DFT results

| crystal | space group | case | method | remark | result | measured |
|---|---|---|---|---|---|---|
| Ga4Al2AsSb5(100) slab | #5 | thickness t = 6.4 Å | DFT (LDA) | - | surface IP 4.90 eV | - |
| Cs3RbCl4 | #65 | - | r2SCAN+rVV10 | - | cv at 298 K 0.313 J g⁻¹ K⁻¹ | - |
| Ga3AlP2As2 | #160 | +3% (11-20) biaxial strain, out-of-plane dimension fixed | DFT (r2SCAN) | - | minimum optical phonon frequency ω_min at the Γ point (imaginary modes negative) 59.54 cm-1 | - |
| Mg2CoCr3S8(01-12) slab | #166 | - | DFT (r2SCAN) | may be polar | specific surface energy 0.86 J/m² | - |
| Ca2Ge3O8 | #12 | hydrogen in an interstitial position, defect formation energy minimized over growth conditions | r2SCAN with HSE06 band edges | further charges may be stable | defect formation energy at the valence band maximum (q = +1) -2.11 eV; defect formation energy at the valence band maximum (q = -1) 6.42 eV | - |
| Mg2Ni3Ge | R-3m | - | DFT (r2SCAN) | metallic, and in good metals electrons carry most of the heat | electronic contribution to the thermal conductivity (WF law, PBEsol, 300 K) 64 W/(m K); B/G ratio 1.78; longitudinal speed of sound 6.14 km s⁻¹; vt 3.48 km s⁻¹; Debye velocity 3.87 km s⁻¹; Debye temperature θD 484 K; κL,min 1.3 W/(m K) | - |
| TaVN3 | #62 | - | DFT (r2SCAN) | - | maximum local magnetic moment 0.52 μ_B; magnetization 0.00 T; abs((N_↑ − N_↓)/(N_↑ + N_↓)) at EF 0.00 %; FM stabilisation energy against the most favourable competing order -10 meV per magnetic atom | - |
| Hf2MnNi3 | #194 | - | DFT (r2SCAN) | - | electric field gradient Vzz at Hf 3.23 ×10²¹ V/m²; EFG asymmetry parameter η at the Hf site 0.50; Hf quadrupolar coupling magnitude 263 MHz; highest nuclear quadrupole resonance frequency of hafnium 55.0 MHz; electric field gradient Vzz at Mn -2.86 ×10²¹ V/m²; EFG asymmetry parameter η at the Mn site 0.02 | - |
| manganese(II) phosphide (Mn3P2) | #62 | - | DFT (r2SCAN) | - | average Bader volume of Mn 11.3 Å³; average Bader volume of P 18.6 Å³ | - |
| GaAs0.5625Sb0.4375/AlAs on GaAs0.5625Sb0.4375(001) | - | - | HSE06 with spin–orbit coupling | - | conduction band lineup (AlAs measured from GaAs0.5625Sb0.4375) 0.121 eV; valence band lineup (GaAs0.5625Sb0.4375 measured from AlAs) 0.865 eV; computed energy gap of GaAs0.5625Sb0.4375 0.706 eV; computed energy gap of AlAs 1.69 eV | - |
| LiZnNiF6 | #102 | - | r2SCAN+U | - | electron band mass 2.90 m₀ | - |
| LuMoO4Cl | #2 | - | HSE06+BSE | doubtful | binding energy Eb of the lowest-energy direct exciton 1.046 eV; n at 589 nm including e–h interaction 2.072 | - |
| K4Mn3F10 | #139 | - | r2SCAN+U | - | electron band mass 0.55 m₀ | - |
| AgNiSn | #216 | - | M06-SX | - | computed band gap 0.00 eV | - |
| SrZrO3(110) (Pm-3m)/CaIn2P2(10-10) (P63/mmc) interface | - | - | r2SCAN+rVV10 with HSE06 band edges | - | valence band lineup (SrZrO3 measured from CaIn2P2) -4.37 eV; conduction band lineup (SrZrO3 measured from CaIn2P2) -0.66 eV | - |
| Y4C2Te | #166 | - | r2SCAN+rVV10 | - | net magnetic moment of the monolayer 1.88 μB per formula unit; layer thickness d (between outermost atomic centres) 9.58 Å; strain ε of the layer when freed from the bulk 0.2 %; stacking period per layer in the parent crystal 13.22 Å; closest interlayer contact distance 4.18 Å | - |
| MnIn2CrO6 | #1 | - | hybrid DFT (HSE06) | - | computed band gap 2.57 eV | - |
| Ag2CuFeF7 | C2/c | (20-1) surface, ending in half a plane of F over F and F | r2SCAN+U | - | γ_avg 0.45 J/m²; depth of empty surface states below the conduction band minimum 0.59 eV; mean surface stress (fxx + fyy)/2 (tension positive) 1.4 N/m | - |
| TiCo2PtSi5 | #156 | constrained to the TiCo2NiSi5 lattice | DFT (r2SCAN) | - | DOS near EF (about ±0.2 eV) 0.358 states/eV per atom | - |
| Nb7Mo | #123 | - | DFT-PBEsol | - | mass per unit volume 9.018 g/cm3; mean nearest-neighbor separation 2.807 Å; lattice constant a 4.590 Å; unit-cell edge length c 6.524 Å; d_avg (Nb site to first-shell neighbours) 2.948 Å | - |
| AgVWO6 | P-31c | - | DFT (r2SCAN) | - | E_f -1.96 eV per atom | - |
| (ClO2)SbF6 | P2/c | - | hybrid DFT (HSE06) | - | computed band gap 4.14 eV | - |
| Ca2MnWO6 | #146 | - | r2SCAN+U | - | nearest-neighbour W–O distance 1.89 Å; nearest-neighbour Mn–O distance 2.09 Å; nearest-neighbour Ca–O distance 2.29 Å | - |
| YPd | #63 | - | DFT (r2SCAN) | - | resistivity ρ at 300 K 15.6 uOhm cm | - |
| Mn3AlC2 | #194 | - | DFT (r2SCAN) | - | imaginary part of the dielectric constant due to interband transitions at 0.5 eV 48; imaginary part of the dielectric constant due to interband transitions at 0.75 eV 25; imaginary part of the dielectric constant due to interband transitions at 1 eV 19; imaginary part of the dielectric constant due to interband transitions at 1.25 eV 17; imaginary part of the dielectric constant due to interband transitions at 1.5 eV 21; imaginary part of the dielectric constant due to interband transitions at 2 eV 22 | - |
| I4/m Ti4O5(001) on Pm-3m CsPbF3(100) | - | - | r2SCAN+rVV10 | this method failed a lab check: work of separation | separation work 1.21 J/m² | - |
| rhombohedral barium titanate | - | +1% [11-20] uniaxial strain | DFT (r2SCAN) | - | minimum optical phonon frequency ω_min at the Γ point (imaginary modes negative) 88.18 cm-1; basal-plane (⊥ c) lattice thermal conductivity at T = 300 K 5.697 W/(m K) | unstrained BaTiO3 (P4mm): thermal conductivity = 5.5 W/(m K) (in the basal plane, 300 K, steady state) |
| Au5AlBi | #123 | - | DFT (r2SCAN) | - | mean atomic volume 20.0 Å³/atom | - |
| CuGaTeS | #9 | nitrogen atom occupying a sulfur lattice site, defect formation energy minimized over growth conditions | r2SCAN with HSE06 band edges | - | energy of defect formation with the Fermi level at the gap centre 1.67 eV | - |
| La6YCd | #225 | - | DFT-PBEsol | - | net spin moment 0.00 μB/atom | - |
| Ba2Ag2ZnO2Se2 | #64 | electrons | HSE06 with spin–orbit coupling | - | thermopower at 900 K for a doping level of 1e+18 cm⁻³ -468 μV K⁻¹; thermopower at 900 K for a doping level of 1e+19 cm⁻³ -274 μV K⁻¹; thermopower at 900 K for a doping level of 1e+20 cm⁻³ -109 μV K⁻¹ | - |
| pyrite-type nickel diphosphide | - | chlorine in an interstitial position | DFT (r2SCAN) | - | ΔM_tot of the cell on adding one Cl atom 0.00 μ_B | - |